First-principles data

Within DFT (r2SCAN), ReNbO4Cl4 (Cm, no. 8) is found to have a theoretical Eg^dir of 2.18 eV. Within r²SCAN+rVV10, Pb3IF5 (P4/nmm, no. 129) is found to have a theoretical Eg^dir of 2.78 eV. Within hybrid DFT (HSE06), BeSm2CaO5 (P2_12_12_1, no. 19) (remark: 4f levels left out) is found to have a theoretical Eg^dir of 5.67 eV. LiZnVO4 (R-3) was studied in hybrid DFT (HSE06), where its theoretical Eg^dir equals 5.12 eV. Li2ThN2 (P-3m1) was studied in hybrid DFT (HSE06), where its theoretical Eg^dir equals 3.46 eV. Within hybrid DFT (HSE06), HF4N (Cmc2_1, no. 36) is found to have a theoretical Eg^dir of 9.03 eV. Nd2O3 (R-3c, no. 167) was studied in hybrid DFT (HSE06) (remark: 4f levels left out), where its theoretical Eg^dir equals 5.66 eV. Experiment gives Nd2O3 (Ia-3) an optical gap of 4.8 eV (give or take 0.1, at an unstated temperature, by spectroscopic ellipsometry, on an epitaxial film). Al9O3N7 (R3m, no. 160) was studied in hybrid DFT (HSE06), where its theoretical Eg^dir equals 2.85 eV.